DFT results

1. C13H11CuNO4 [Cc]: r2SCAN+rVV10 volume magnetization μ0M 0.042 T
2. monoclinic Mn5VCl12 [C2/m, No. 12]: r2SCAN+U+rVV10 volume magnetization μ0M 0.23 T
3. tetragonal Rh2CuZn [P4/mmm, No. 123]: DFT (r2SCAN) volume magnetization μ0M 0.21 T, spin polarization at the Fermi level -23 %
4. monoclinic Ba2Am(BO3)2 [C2/m, No. 12]: DFT (r2SCAN) volume magnetization μ0M 0.50 T, spin polarization at the Fermi level 95 %
5. trigonal BaLaPuO6 [P-31c, No. 163]: DFT (r2SCAN) volume magnetization μ0M 0.071 T
6. Fe2NiGa [P4/mmm]: DFT (r2SCAN) volume magnetization μ0M 1.36 T, spin polarization at the Fermi level -47 % [measured: Fe2NiGa (inverse Heusler, Hg2CuTi type, F-43m): saturation moment per atom = 1.222 μB (SQUID magnetometry)]
7. orthorhombic Ni5RhPt6 [Immm, No. 71]: DFT (r2SCAN) volume magnetization μ0M 0.55 T, spin polarization at the Fermi level -49 %
8. hexagonal Y2Co7B3 [P6/mmm, No. 191]: DFT (r2SCAN) volume magnetization μ0M 0.48 T [measured: saturation moment per atom = 0.1767 μB (polycrystal, 4.2 K, magnetisation to 9 T)]